Comparing methods with experiment: formation energy

B2 ScRh (Pm-3m): calculated: DFT-LDA -1.035 eV/atom; DFT (PBE) -1.009 eV/atom; PBE0 -1.27 eV/atom; hybrid DFT (HSE06) -1.237 eV/atom; HSE06+D3 -1.303 eV/atom | experiment: -189 kJ/mol, or -0.979 eV/atom (formation enthalpy); -189 kJ/mol, or -0.9794 eV/atom (formation enthalpy, powder, direct synthesis calorimetry)
alpha-MnSO4: calculated: DFT (PBEsol) -1.459 eV/atom; hybrid DFT (HSE06) -1.722 eV/atom; DFT-LDA -1.621 eV/atom; DFT (r2SCAN) -1.728 eV/atom; PBE0 -1.729 eV/atom | experiment: -1065.2 kJ/mol, or -1.84 eV/atom (formation enthalpy, orthorhombic); -1064 kJ/mol, or -1.838 eV/atom (formation enthalpy, 298 K); -1063 kJ/mol, or -1.836 eV/atom (formation enthalpy, orthorhombic, 298 K); -1065.3 kJ/mol, or -1.8402 eV/atom (formation enthalpy, 298 K)
Co2TiSi (Fm-3m): calculated: PBE0 -0.722 eV/atom; DFT-LDA -0.749 eV/atom; DFT (PBEsol) -0.73 eV/atom; hybrid DFT (HSE06) -0.695 eV/atom; DFT (PBE) -0.668 eV/atom | experiment: -245.6 kJ/mol, or -0.6364 eV/atom (formation enthalpy, powder, 298 K, high-temperature direct synthesis calorimetry); -245 kJ/mol, or -0.636 eV per atom (formation enthalpy, at 298 K, by direct synthesis calorimetry)
pyrite-type MnSe2: calculated: DFT (r2SCAN) -0.628 eV/atom; B3LYP -0.685 eV/atom; hybrid DFT (HSE06) -0.711 eV/atom; r2SCAN+rVV10 -0.635 eV/atom; BLYP -0.28 eV/atom | experiment: -180.5 kJ/mol, or -0.6236 eV/atom (formation enthalpy, single crystal, 298.15 K, recalculated from 630-760 K with estimated heat capacity, emf); -40 kcal/mol, or -0.578 eV/atom (formation enthalpy); -180.5 kJ/mol, or -0.62359 eV/atom (formation enthalpy, 298 K)
cobalt blue (CoAl2O4): calculated: DFT (r2SCAN) -2.719 eV/atom; DFT (PBEsol) -2.445 eV/atom; r2SCAN+U+rVV10 -2.823 eV/atom; hybrid DFT (HSE06) -2.739 eV/atom; DFT (PBE) -2.381 eV/atom | experiment: -1948.9 kJ/mol, or -2.8856 eV/atom (formation enthalpy, 298 K); -1947 kJ/mol, or -2.8829 eV/atom (formation enthalpy, 298 K)
YbNi5 (P6/mmm): calculated: DFT (r2SCAN) -0.202 eV/atom | experiment: -125.4 kJ/mol, or -0.2166 eV/atom (formation enthalpy)
chalcopyrite CuFeS2: calculated: DFT (PBE) -0.376 eV/atom; hybrid DFT (HSE06) -0.585 eV/atom; DFT (PBEsol) -0.369 eV/atom; r2SCANh -0.601 eV/atom; DFT-LDA -0.361 eV/atom | experiment: -194.9 kJ/mol, or -0.505 eV/atom (formation enthalpy, chalcopyrite, 298 K); -190.4 kJ/mol, or -0.4933 eV/atom (formation enthalpy, tetragonal, 298 K)
WSe2 (P63/mmc): calculated: HSE06+D3 -0.637 eV/atom; DFT (PBE) -0.561 eV/atom | experiment: -190 kJ/mol, or -0.64 eV per atom (formation enthalpy, at 298 K)